Calculated properties

Compound, Symmetry, Case, Method, Remark, Result, measured
SrPb2MgCl8, "P2/m, No. 10", -, r2SCAN+rVV10, -, mean electron effective mass 0.81 electron masses, -
LiBrO4·3H2O, P63mc, -, r2SCAN+rVV10, -, formation energy -0.82 eV per atom, -
Zr2Ni2Zn3, C2/m, -, DFT (r2SCAN), -, width of hyperbolic range 0.00 eV; mean interband ε2 from 800 to 2500 nm 40, -
NaAgCdSeS, "P3m1, No. 156", "(2,2) superlattice", PET-OMAD-S (machine-learned potential), -, formation energy -0.58 eV per atom, -
ordered Mg0.75Hg0.25O, "P3m1, No. 156", -, SevenNet-l3i5+D3(BJ) (machine-learned potential), -, lowest optical phonon at the zone centre (negative if imaginary) 30.12 cm⁻¹, -
2H-WS2, P63/mmc, N on S's site next to a vacancy of S, hybrid DFT (HSE06), -, binding energy (positive if they attract) (N_S(0) + v_S(0) + h⁺ → N_S–v_S(+1)) 0.77 eV; binding energy (positive if they attract) (N_S(0) + v_S(0) → N_S–v_S(0)) 0.41 eV; binding energy (positive if they attract) (N_S(-1) + v_S(0) → N_S–v_S(-1)) 0.10 eV, -
Ni2GaS3, "Cc, No. 9", -, DFT (r2SCAN), -, largest atomic moment 1.03 μB; magnetisation 0.00 T; size of the spin polarisation at Fermi level 0.00 %; lead of parallel spins over the best other order -5 meV per magnetic atom, -
"Ta2O5-TiO2 glass (38.9 mol% Ta2O5, balance TiO2)", -, -, r2SCAN with HSE06's shift, a learned potential made the glass, calculated Tauc gap 4.272 eV; refractive index at 633 nm 2.222, -
VO2, I-4m2, -, DFT (r2SCAN), -, formation energy -2.44 eV per atom, VO2 (α): formation enthalpy = -713.7 kJ/mol (298 K)
Ba39RuO40, "P4/m, No. 83", -, DFT (r2SCAN), -, net magnetic moment 0.00 μB per atom, -
Mg2Zn3As2Te2, "P-421m, No. 113", "neutral Te vacancy (VTe), Te-rich regime", r2SCAN+rVV10, -, formation energy 3.09 eV, -
Fd-3m Ge(110) on F-43m TiCoSb(110), -, -, r2SCAN+rVV10, -, work of separation 2.90 J/m²; shortest distance across 2.32 Å; interface dipole 0.38 eV, -
lithium niobate-type MgTiO3, -, -, DFT (r2SCAN), -, highest mode slope 3.5 cm-1/GPa; highest mode Gruneisen parameter 0.76; least Gruneisen parameter of modes from 50 cm-1 0.45; bulk modulus 175 GPa, "MgTiO3 (R-3): bulk modulus = 161 GPa (single crystal, high-pressure single-crystal X-ray diffraction)"
Sc6PtAu5, "Immm, No. 71", -, DFT (r2SCAN), -, reflectance (450 nm) 24 %; reflectance (550 nm) 32 %; reflectance (633 nm) 53 %; reflectance (650 nm) 56 %, -
GdV0.25Fe0.75O3, "Pnma, No. 62", random mixed crystal, r2SCAN+U, -, volume 11.5 Å³ per atom, -
TaN, "I41md, No. 109", -, DFT (r2SCAN), -, elastic constant (C11) 782 GPa; elastic constant (C12) 166 GPa; elastic constant (C13) 157 GPa; elastic constant (C33) 709 GPa; elastic constant (C44) 248 GPa; elastic constant (C66) 262 GPa, -
Ta4Ir5Bi5, "I-4, No. 82", -, MACE-MPA-0+D3(BJ) (machine-learned potential), -, formation energy 0.12 eV per atom, -
PbTaS2, P63/mmc, -, DFT (r2SCAN), -, volume 21.9 Å³ per atom, -
ScNbIr2Sb2, "Pmn21, No. 31", n-type conduction, HSE06 with spin–orbit coupling, -, Seebeck coefficient at 900 K (doping 1e+18 per cm³) -535 μV/K; Seebeck coefficient at 900 K (doping 1e+19 per cm³) -441 μV/K; Seebeck coefficient at 900 K (doping 1e+20 per cm³) -251 μV/K; Seebeck coefficient at 900 K (doping 1e+21 per cm³) -86 μV/K, -
Bi2OS2, "P4/nmm, No. 129", -, r2SCAN with spin–orbit coupling, "The undoped crystal's own electrons and holes change the coefficient by 10 μV/K or more up to 10¹⁸ per cm³ at 600 K and up to 10¹⁹ at 900 K, and the second set's often at heavier doping and lower temperature too. Those values, of which some even have their sign reversed, hang on the gap, and on giving electrons and holes the same relaxation time. r2SCAN usually makes a gap too narrow. HSE06 gives these bands a gap of 0.64 eV", undoped conductivity over relaxation time (300 K) 0.00060 ×10¹⁸ per Ω m s; undoped conductivity over relaxation time (600 K) 0.15 ×10¹⁸ per Ω m s, -
Fe3TiO6, P1, -, r2SCAN+U, -, energy above hull 20 meV/atom, -
Ca3PCl3 perovskite, -, -, r2SCAN and r2SCAN+rVV10, -, static dielectric constant 9.1, -
zinc-blende AlAs, F-43m, -, r2SCAN0, -, static dielectric constant 9.5, "static permittivity = 10 (zincblende, low frequency)"
BiAsSe3, "R3m, No. 160", -, HSE06 with spin–orbit coupling, -, undoped Seebeck coefficient (300 K) -233 μV/K; undoped Seebeck coefficient (600 K) -116 μV/K; undoped Seebeck coefficient (900 K) -82 μV/K, -